First-principles data

- Pt3Cu3Al2 [Pmmm]: DFT-r2SCAN per-atom electron population of the occupied Pt(5d) states 9.1, mean energy of the filled platinum 5d states measured from the Fermi level -4.07 eV, per-atom electron population of the occupied Cu(3d) states 9.7, mean energy of the filled copper 3d states measured from the Fermi level -3.23 eV, per-atom electron population of the occupied Al(3p) states 2.3, mean energy of the filled aluminum 3p states measured from the Fermi level -5.01 eV
- ZnSe$_{2}$O$_{5}$ (zinc diselenite) [C2/c, monoclinic]: DFT-r2SCAN hole mass m$_{h}$ at 9 degrees from [10$\bar{1}$] 1.7 m_0, hole mass m$_{h}$ at 11 degrees from [101] 2.3 m_0, hole effective mass along the b axis 3.7 m_0
- SrNi2Sn2 [I4/mmm]: DFT-PBEsol min. optical phonon freq. at Γ (imag. as negative) -34.07 cm-1
- ZrHfSeS$_{5}$ [Pm, monoclinic]: r²SCAN+rVV10 and r²SCAN elastic stiffness C11 111 GPa, elastic stiffness C12 24.7 GPa, elastic stiffness C13 13.3 GPa, elastic stiffness C22 157 GPa, elastic stiffness C23 16.1 GPa, elastic stiffness C33 49.3 GPa
- K4P3 [Cmcm]: r²SCAN+rVV10 bare intraband plasma frequency ħω_p 1.39 eV, smallest eigenvalue of the unscreened plasma frequency tensor 0.34 eV, lowest plasmon energy 1.08 eV, interband absorption onset energy 2.87 eV, width of the transparency window above the plasmon 1.79 eV, fraction of incident sunlight absorbed by an opaque specimen 78 %
- Rb$_{3}$NpP$_{2}$O$_{8}$ [C2/m, monoclinic]: DFT-r2SCAN formation enthalpy -2.69 eV atom⁻¹
- TiFeLaCaO$_{6}$ [Pc, monoclinic]: r²SCAN+U shifted to the HSE06 gap static refractive index n(0) 2.21, optical permittivity ε$_{opt}$ 4.90, n(589 nm) 2.30, Δn(λ → ∞) 0.012, birefringence (λ = 589 nm) 0.012, reciprocal dispersive power 19
- Sr-Mg-Ga compound SrMg$_{6}$Ga$_{4}$ [P$\bar{6}$m2, hexagonal]: DFT-r2SCAN (remark: metallic, and in good metals electrons carry most of the heat) bulk/shear modulus ratio 1.62, v$_{l}$ 4.90 km s⁻¹, speed of sound (transverse waves) 2.86 km s⁻¹, average elastic wave velocity v$_{m}$ 3.17 km s⁻¹, Debye temperature 338 K, glass limit of κ$_{lat}$ 0.76 W/m-K
- MgGeTe$_{2}$ [R$\bar{3}$m, rhombohedral], (11$\bar{2}$6) surface plane: r²SCAN+rVV10 surface formation energy 0.45 J/m^2
- Si (silicon), complex formed by substitutional nitrogen and substitutional selenium: DFT-r2SCAN binding energy of the complex (isolated defects minus complex) for N$_{Si}^{×}$ + Se$_{Si}^{•}$ ⇌ (N$_{Si}$–Se$_{Si}$)$^{•}$ 2.38 eV, binding energy of the complex (isolated defects minus complex) for N$_{Si}^{×}$ + Se$_{Si}^{×}$ ⇌ (N$_{Si}$–Se$_{Si}$)$^{×}$ 2.25 eV
- Ca-Pd compound Ca$_{6}$Pd$_{5}$ [Immm, orthorhombic]: DFT-r2SCAN bare plasma frequency ω$_{pl}$ 3.44 eV, Fermi velocity v$_{F}$ (rms) 5.65 ×10⁵ m/s, resistivity–mean free path product (ρλ) 25.2 ×10⁻¹⁶ Ω m², minimum plasma energy ħω_p 3.31 eV, max. plasma freq. 3.55 eV, resistivity–mean free path product along the best axis 24.1 ×10⁻¹⁶ Ω m²
- rubidium potassium vanadium chloride Rb$_{2}$KVCl$_{6}$ [C2/m, monoclinic]: r²SCAN+U+rVV10 formation enthalpy -1.98 eV atom⁻¹
- tetragonal Mo$_{2}$N(001) on cubic ZnSe(110): r²SCAN+rVV10 closest atomic contact across the interface 2.09 angstrom, interface dipole Δ -1.03 eV
- potassium palladium hydride K$_{2}$PdH$_{6}$ [Fm$\bar{3}$m, cubic]: WC atomic volume 14.6 Å3/atom
- K$_{3}$GeO$_{3}$NH$_{2}$ [P$\bar{1}$, triclinic]: GW (G₀W₀@r²SCAN) calculated VBM–CBM gap 6.17 eV
- barium iron hafnium oxide Ba$_{3}$Fe$_{2}$HfO$_{8}$ [P$\bar{3}$m1, trigonal]: r²SCAN+U Fe-site V$_{zz}$ -9.62 ×10²¹ V/m², EFG asymmetry parameter η at the Fe site 0.00, Hf-site V$_{zz}$ -8.36 ×10²¹ V/m², EFG asymmetry parameter η at the Hf site 0.00, magnitude of C$_{Q}$(Hf) 681 MHz, highest Hf NQR frequency 146 MHz
- La-Pd-Pt compound LaPd$_{4}$Pt$_{2}$ [I4/mmm, tetragonal]: DFT-r2SCAN ratio of absorption cross-section to particle volume for a small sphere suspended in water at wavelengths of 400 to 700 nm 16 μm²/μm³, ratio of absorption cross-section to particle volume for a small sphere suspended in water at wavelengths of 700 to 1350 nm 5.9 μm²/μm³
- chromium cobalt boride Cr$_{2}$CoB$_{2}$ [Immm, orthorhombic]: DFT-r2SCAN avg. spin mag. moment per Cr (own + induced) 1.44 μB
- calcium actinium silver telluride CaAcAgTe$_{3}$ [P2$_{1}$/m, monoclinic], silver-on-calcium antisite defect: r²SCAN+rVV10 with HSE06 band edges (remark: further charges may be stable) E(0/1-) - E$_{VBM}$ 0.30 eV, E$_{CBM}$ - E(0/1-) 1.18 eV
- full-Heusler GaMnCo$_{2}$: PBEsol+DMFT at 600 K with a fixed double counting, paramagnetic PM-state E$_{gap}$ (DMFT) 0.0 eV, largest instantaneous local magnetic moment along one axis from DMFT 3.50 μB, local magnetic moment at long times in dynamical mean-field theory 3.29 μB [observed: band gap 0 eV (a metal, no gap)]
- barium strontium palladium oxide BaSr$_{3}$Pd$_{2}$O$_{6}$ [Pmm2, orthorhombic]: DFT-HSE06 calculated VBM–CBM gap 1.98 eV
- Al$_{2}$SeSBr$_{2}$ [Cm, monoclinic]: r²SCAN+rVV10 electron effective mass 0.50 m_0
- barium titanium phosphide Ba$_{4}$TiP$_{4}$ [P$\bar{4}$3n, cubic]: r²SCAN+rVV10 and r²SCAN elastic stiffness C11 81.3 GPa, elastic stiffness C12 27.5 GPa, elastic stiffness C44 16.3 GPa
- francium rubidium vanadium fluoride Fr$_{2}$RbVF$_{6}$ [R$\bar{3}$m, rhombohedral]: r²SCAN+U V-site V$_{zz}$ 8.51 ×10²¹ V/m², EFG asymmetry parameter η at the V site 0.00, magnitude of C$_{Q}$(V) 10.7 MHz, highest V NQR frequency 2.29 MHz, F-site V$_{zz}$ 5.12 ×10²¹ V/m², EFG asymmetry parameter η at the F site 0.37
- strontium zinc tin germanide Sr$_{2}$Zn$_{3}$SnGe$_{4}$ [P$\bar{4}$m2, tetragonal], neutral germanium-on-zinc antisite defect (5-fold site), 30-atom supercell, referenced to the pure elements: r²SCAN+rVV10+SOC (remark: doubtful) defect formation energy 1.01 eV
- cubic ZnTe(100) grown on chalcopyrite CuInTe$_{2}$(001), lattice match 2: DFT-HSE06 (remark: not checked against measurements) valence band offset ΔE$_{v}$ (positive if lower in CuInTe$_{2}$) -0.51 eV, conduction band offset ΔE$_{c}$ (positive if lower in CuInTe$_{2}$) 0.69 eV
- tantalum selenide TaSe$_{5}$ [Cmcm, orthorhombic]: r²SCAN+D4 ρ 6.34 g cm⁻³, energy relative to competing phases 71 meV atom⁻¹, DOS(E$_{F}$) 0.24 per eV per atom
- GdSi (gadolinium monosilicide) [Pnma, orthorhombic]: RPBE formation enthalpy -0.78 eV atom⁻¹
- scandium bismuth oxide ScBiO$_{3}$ [Cc, monoclinic]: HISS+SOC calculated min. direct gap 4.140 eV
- GaAg$_{2}$BTeSe$_{3}$ [P1, triclinic]: DFT-PBEsol formation enthalpy -0.17 eV atom⁻¹
- magnesium mercury zinc sulfide MgHgZn$_{2}$S$_{4}$ [I$\bar{4}$2m, tetragonal]: DFT-r2SCAN formation enthalpy -0.94 eV atom⁻¹
- zinc titanium oxide Zn$_{2}$Ti$_{3}$O$_{8}$ [P4$_{3}$32, cubic], CB electrons: HSE06 + spin-orbit coupling thermopower at 600 K for a doping level of 1e+18 cm⁻³ -570 μV/K, thermopower at 600 K for a doping level of 1e+19 cm⁻³ -373 μV/K, thermopower at 600 K for a doping level of 1e+20 cm⁻³ -186 μV/K